[DFT (r2SCAN)] Ca2MgAsN [P21/m]: bulk modulus K = 56 GPa
[DFT (PBEsol)] Ag3TeSe4 [Cmmm], wavelength: 633, thickness: 10: minimum plasma energy over polarizations = 4.68 eV, second-highest principal plasma energy divided by the highest = 0.99, reflectance (633 nm) = 71 %, Q_LSP (−ε′/ε″) at 633 nm = 0.76, lightness L* = 87, CIELAB red–green component = -2
[r2SCAN+rVV10] Fm-3m Ag(111) on P63mc CdSe(0001)A (remark: this method failed a lab check: work of separation): work of separation W_sep = 0.84 J/m²
[DFT (r2SCAN)] MoFe3Pt4 [Pmma]: main component Vzz of the EFG tensor at Mo = -2.64 ×10²¹ V/m², EFG asymmetry parameter η at the Mo site = 0.84, size of the Mo NMR quadrupolar coupling CQ = 1.40 MHz, maximum molybdenum nuclear quadrupole resonance (NQR) frequency = 0.381 MHz
[DFT (PBEsol)] orthorhombic vanadia [Pmmn], +1.5% uniaxial strain along [010]: softest optical mode frequency at q = 0 (negative if unstable) = 64.68 cm-1
[r2SCAN+rVV10] TlPbI2Br [Cmcm]: me* = 0.41 m₀
[DFT (PBEsol)] ordered TlAuSe0.5Te0.25S0.25 [Imm2] (remark: without LO-TO splitting): highest optical phonon frequency at Γ = 319 cm-1
[DFT (r2SCAN)] SrPtSbO6 [P312]: mean vibrational frequency = 348 cm-1, first-moment Debye temperature = 667 K, width of the widest forbidden frequency range between phonon bands = 72 cm-1, ZPVE = 64.6 meV/atom, specific heat at constant volume at 298 K = 0.344 kJ/(kg K)
[DFT (r2SCAN)] MgNiO3 [R-3]: bulk modulus K = 187 GPa
[DFT (r2SCAN)] weberite-type Y3TaO7 [C2221] (remark: signs depend on the cell's orientation): optical-phonon contribution to the Pockels tensor element r41 = 0.68 pm/V, optical-phonon contribution to the Pockels tensor element r63 = -0.62 pm/V, optical-phonon contribution to the Pockels tensor element r52 = -0.05 pm/V
[hybrid DFT (HSE06)] TaSbO4 [P-1]: calculated lowest direct bandgap = 3.80 eV, calculated band-gap energy (incl. SOC) = 3.70 eV, calculated SOC-corrected minimum direct gap = 3.71 eV; vs experimental value: TaSbO4 (phase not stated): band gap = 3.7 eV (powder); TaSbO4 (Pna21): band gap = 3.7 eV (powder, diffuse reflectance)
[DFT (r2SCAN)] Li2Mg6Au [P-3m1]: plasma energy ħω_p = 6.32 eV, √⟨v_F²⟩ = 10.2 ×10⁵ m/s, figure of merit ρ0λ = 12.9 ×10⁻¹⁶ Ω m², minimum plasma energy ħω_p = 5.94 eV, maximum plasma energy ħω_p = 6.50 eV, figure of merit ρλ along the optimal transport axis = 12.2 ×10⁻¹⁶ Ω m²
[DFT (r2SCAN)] Pd3In [Pm-3m]: partial DOS of Pd 4d states at EF per eV and Pd atom = 0.76, partial DOS of In 5s states at EF per eV and In atom = 0.19, partial DOS of In 5p states at EF per eV and In atom = 0.15
[DFT (r2SCAN)] ordered In0.4Al0.6As0.6P0.4 [Imm2], at 8 GPa: softest optical mode frequency at q = 0 (negative if unstable) = 46.94 cm-1, orientationally averaged electronic relative permittivity εr,∞ = 8.498, mean long-wavelength refractive index = 2.915
[r2SCAN+rVV10] KAgZrTeSe2 [P21/m]: volume = 26.9 Å^3/atom
[DFT (r2SCAN)] Zr3PtAl3 [Cmcm]: bulk modulus K = 129 GPa
[DFT (r2SCAN)] La4Pt5Au2 [P2/m]: partial DOS of La 5d states at EF per eV and La atom = 0.47, partial DOS of La 4f states at EF per eV and La atom = 0.053, partial DOS of Pt 5d states at EF per eV and Pt atom = 0.22, partial DOS of Au 5d states at EF per eV and Au atom = 0.058
[DFT (r2SCAN)] Mo2C [P-3m1]: formation enthalpy = -0.07 eV/atom; vs experimental value: Mo2C (hexagonal, P63/mmc): formation enthalpy = -11 kcal/mol
[evGW0 from r2SCAN] AsF5 [P63/mmc]: lowest direct quasiparticle bandgap at the evGW₀ level = 11.42 eV
[DFT (r2SCAN)] ordered Hg0.25Zn0.75S0.5Se0.5 [R3m], +2% biaxial strain in the (0001) plane: volume = 23.2 Å^3/atom
[r2SCAN with HSE06 band edges] BaSiN2 [Cmce], interstitial Si (remark: further charges may be stable): (3+/4+) thermodynamic transition level below the conduction band edge = 3.64 eV, (2+/3+) thermodynamic transition level above the valence band edge = 0.95 eV, (2+/3+) thermodynamic transition level below the conduction band edge = 3.17 eV, (1+/2+) thermodynamic transition level above the valence band edge = 1.40 eV, (1+/2+) thermodynamic transition level below the conduction band edge = 2.73 eV
[HSEsol] Sc2Rh4TlAl [P4/mmm]: calculated band-gap energy = 0.00 eV
[r2SCAN50] Ga4VO8 [C2/m], Sn substituting for Ga (4-fold site), 1 in 8: calculated E_gap (HOMO-LUMO) = 5.595 eV, total spin magnetic moment of the cell = 3 μ_B, highest spin magnetic moment among all atomic sites = 1.651 μ_B
[DFT (r2SCAN)] BaCuTe2O7 [Ama2]: Te–O nearest-neighbor distance = 1.87 Å, Cu–O nearest-neighbor distance = 1.94 Å, Ba–O nearest-neighbor distance = 2.77 Å